Q: What does r2SCAN+D4 give for CI4 (carbon tetraiodide) (I-42m, No. 121)?
A: The theoretical density is 4.55 g/cm3 and the energy relative to competing phases is 549 meV atom⁻¹.
As measured, CI4 (phase not stated) has a density of 4.32 g/cm³.

Task: estimate the PBEsol result for B2 CoAl (Pm-3m).
Answer: frequency of the highest optical mode at Γ in the computed cell 399.9 1/cm, VRH Poisson's ratio 0.237, longitudinal wave speed c_L in a polycrystal 7.525 km s⁻¹, shear sound speed (polycrystalline) 4.418 km s⁻¹ and Debye temperature Θ_D from the average sound velocity 650.9 K
Measurements on CoAl (Pm-3m) find a Debye temperature of 630 K (calorimetric, adiabatic low-temperature calorimetry).